evGW0 from r2SCAN gives CdP₄ [P2₁/c, No. 14] an E_g^dir (evGW₀) of 1.26 eV. Experimentally, it has a band gap of 0.91 eV.